With r2SCAN+rVV10, we obtain for TlPdInCl6 [No. 149] a hole effective mass in the ab plane of 3.9 m_e and a c-axis hole mass mh,c of 3.4 m_e.
With r2SCAN+U, we obtain for Cr2P4O13 [P21/c] a log-log slope of magnetic moment versus volume of 0.03 and a bulk modulus B of 68.9 GPa.
With r2SCAN+rVV10, we obtain for amorphous Ge0.43Sb0.25Se0.32 (remark: a learned potential made the glass) a dens. of 5.245 g/cm^3, an E of 38.438 GPa, a mean coordination number (MCN) of 3.137, a mean nearest-neighbour bond distance of 2.573 Å and a formation energy of -0.013 eV per atom.
Calculations on Hf2CoPt9 [P4/mmm] with r2SCAN meta-GGA yield a Hf 5d orbital occupancy per atom of 2.9, an occupied Hf 5d band center relative to the Fermi level of -3.88 eV, a Co 3d orbital occupancy per atom of 7.5, an occupied Co 3d band center relative to the Fermi level of -2.89 eV, a Pt 5d orbital occupancy per atom of 8.9 and an occupied Pt 5d band center relative to the Fermi level of -3.60 eV.
With rev-vdW-DF2, we obtain for orthorhombic LaTaO4 (-1% uniaxial strain along [010]) an atomic volume of 13.5 A^3/atom. When unstrained LaTaO4 (Cmc21) is measured, the volume is 13.72 Å³/atom (diffraction).
With r2SCAN meta-GGA, we obtain for Ca3GeO5 [No. 215] (-0.5% biaxial strain in the (001) plane) (remark: doubtful) a hole effective mass mh* harmonically averaged over directions of 2.092 m_e.
Calculations on Mg3Ga2O6 [No. 160] (-0.8% biaxial strain in the (0001) plane) with r2SCAN meta-GGA yield a lowest optical phonon frequency at Γ (imaginary shown as negative) of 64.79 cm-1, a one-third of the trace of the high-frequency dielectric tensor of 3.304, a zero-frequency electronic refractive index (directional average) of 1.818 and a double refraction (ne − no) of -0.051.
With r2SCAN meta-GGA, we obtain for Ca2Mg5As3N2 [No. 139] an elastic modulus c11 of 147 GPa, an elastic modulus c12 of 54.0 GPa, an elastic modulus c13 of 38.0 GPa, an elastic modulus c33 of 136 GPa, an elastic modulus c44 of 45.8 GPa and an elastic modulus c66 of 71.3 GPa.
Calculations on Y2CoCrO6 [No. 148] with HSE06 hybrid DFT (remark: doubtful) yield an effective mass of electrons of 1.25 m_e.
With r2SCAN meta-GGA, we obtain for Cu3GeSe3S [No. 8] a colour parameter L* of 55, a CIELAB a* of 5, a CIE 1976 b* coordinate of 0.00 and a CIELAB chroma of 5.
With r2SCAN meta-GGA, we obtain for ScAu2Zn [No. 225] (remark: metallic, and in good metals electrons carry most of the heat) a K/G of 5.43, a P-wave velocity VP of 3.55 km/s, a transverse acoustic velocity of 1.37 km/s, a Debye sound velocity vD of 1.55 km/s, a Debye characteristic temperature of 178 K and a minimum lattice contribution to the thermal conductivity of 0.52 W/(m K).
With r2SCAN meta-GGA, we obtain for MgNi4Ga3 [R-3m] a magnetization M of 0.00 μB/atom.
Calculations on Si2N3H [No. 36] with r2SCAN with spin–orbit coupling yield a spin splitting ΔEVB of 0.00 meV and a spin splitting of the conduction band of 0.00 meV.
With r2SCAN meta-GGA, we obtain for YPdAs2 [No. 139] a width of the hyperbolic region of 0.00 eV and an average imaginary part of the interband relative permittivity (800–2500 nm) of 41.
With DFT (PBEsol), we obtain for Ca6ZrSe8 [No. 225] (-2.25% biaxial strain in the (001) plane, other dimensions held) an E_strained − E_unstrained of 10.72 meV atom⁻¹ and an average in-plane stress (tensile positive) of -3.088 GPa.
Calculations on amorphous Zn0.75In0.17Sn0.08O1.17 with r2SCAN+rVV10 (remark: a learned potential made the glass) yield a high-frequency relative permittivity (ε∞) of 4.38 and a total static dielectric constant of 14.2.
With LC-ωPBE, we obtain for SnZnS2 [No. 160] (+1.5% biaxial strain in the (0001) plane) a computed band-gap energy of 5.79 eV.
With r2SCAN+rVV10 with HSE06 band edges, we obtain for N incorporated on the Se sublattice (N_Se) in Ba2BiInSe5 [No. 36] (site 4a at 0 0.04 0.63) (remark: further charges may be stable) a luminescence band width at 300 K for capture of an electron by the defect with charge 0 of 0.35 eV.
Calculations on Sc2Cu5Zn12 [No. 166] with r2SCAN meta-GGA yield a width of the hyperbolic region of 0.00 eV and an average imaginary part of the interband relative permittivity (800–2500 nm) of 60.
With BLYP, we obtain for AuCu5 [No. 189] an atomic volume of 13.6 A^3/atom.
Calculations on Cs2ZrSe3 [Cmcm] with r2SCAN+rVV10 shifted to the HSE06 gap yield a computed E_onset − Eg of 0.01 eV, a direct optical absorption onset E_onset at 10 μm⁻¹ of 2.28 eV, an α at 589 nm (direct transitions only) of 0.00 per μm and a limiting efficiency of a 0.5-micrometre-thick solar cell based on the direct absorption spectrum of 19.3 %.
With r2SCAN+rVV10, we obtain for tetragonal CoSe [P4/nmm] an imaginary dielectric function ε2 (interband only) at 3 eV of 9.1 and an imaginary dielectric function ε2 (interband only) at 5 eV of 5.3.
With r2SCAN+D3(BJ), we obtain for In4Se3S3 [Cm] a hole effective mass mh* harmonically averaged over directions of 0.790 m_e, a highest Γ-point phonon frequency of the simulation cell of 298.5 cm-1 and an alloy formation enthalpy from the Cm parent compounds In2S3 and In2Se3 of 6.327 meV atom⁻¹.
Calculations on the Hg0.5625Cd0.4375S0.125Se0.875/CdSe heterojunction on a (001) ZnTe substrate with HSE06 with spin–orbit coupling yield a conduction-band offset (CdSe minus Hg0.5625Cd0.4375S0.125Se0.875) of 0.649 eV, a valence-band offset (Hg0.5625Cd0.4375S0.125Se0.875 minus CdSe) of 0.264 eV, a computed band gap of Hg0.5625Cd0.4375S0.125Se0.875 of 0.469 eV and a computed band gap of CdSe of 1.381 eV.